DFT results

compound & space group & system & measured & method & remark & formation energy per atom [eV per atom] \\
\hline
C40 TaSi$_{2}$ & - & - & formation enthalpy = -28.5 kcal/mol (hexagonal, 298 K) & DFT-PBEsol & - & -0.58 \\
monoclinic LaPO$_{4}$ & - & - & formation enthalpy = -1994 kJ/mol (powder, 298 K, oxide melt solution calorimetry) & BEEF-vdW, with its ensemble's spread & - & -3.05 \\
CaHf$_{4}$Se$_{8}$ & #166 & - & - & DFT-r2SCAN & - & -1.64 \\
CoPdB2 & P21/c & 2 + 2 superlattice & - & PET-OMat-S (machine-learned potential) & - & -0.08 \\
RuCu$_{3}$Al$_{4}$ & #123 & - & - & r²SCAN+rVV10 & - & -0.38 \\
Sc$_{6}$PBi$_{5}$ & #12 & - & - & BEEF-vdW & doubtful: it includes the strain energy of another functional's geometry & -0.72 \\
ScCuSe$_{2}$ & #12 & - & - & DFT-PBEsol & - & -1.13 \\
PdNi$_{4}$ & #12 & - & - & SevenNet-l3i5 (machine-learned potential) & - & 0.03 \\
BiCo$_{2}$GaO$_{5}$ & #14 & - & - & r²SCAN+U+rVV10 & - & -1.47 \\
W$_{5}$Sn & #65 & - & - & SCAN & doubtful: it includes the strain energy of another functional's geometry & 0.36 \\
V$_{15}$F$_{32}$ & #2 & - & - & DFT-r2SCAN & - & -3.06 \\
YRuO4 & P21/c & - & - & DFT-r2SCAN & - & -2.30 \\
rock salt LiBr & - & - & formation enthalpy = -83.9 kcal/mol (NaCl type, 298 K) & HSEsol & - & -1.70 \\
Sc$_{5}$ZrRu$_{4}$ & #123 & - & - & DFT-r2SCAN & - & -0.47 \\
Ba2Y2O5 & C2/m & - & - & MACE-MPA-0 (machine-learned potential) & - & -3.18 \\
Sr$_{2}$AuScO$_{6}$ & #225 & - & - & DFT-r2SCAN & - & -2.31 \\
Al$_{2}$S$_{2}$Se & #44 & - & - & DFT-r2SCAN & - & -1.17 \\
ordered Ba$_{3.5}$Sr$_{0.5}$PdAu$_{3}$ & #42 & - & - & DFT-PBEsol & - & -0.65 \\
CsBa$_{7}$Ni$_{9}$Ru$_{3}$Zn$_{4}$GeAs$_{15}$ & #25 & - & - & DFT-r2SCAN & - & -0.70 \\
CaSnCl$_{4}$ & #12 & - & - & r²SCAN+rVV10 & - & -1.93 \\
Zr$_{4}$Al & #139 & - & - & DFT-r2SCAN & - & -0.16 \\
Sc$_{3}$Ni$_{2}$Zn$_{9}$ & #71 & - & - & DFT-r2SCAN & - & -0.33 \\
Rb$_{2}$PtC$_{2}$ & #164 & - & - & r²SCAN+rVV10 & - & -0.13 \\
ZnBe$_{13}$S$_{15}$ & #8 & - & - & DFT-r2SCAN & - & -1.10 \\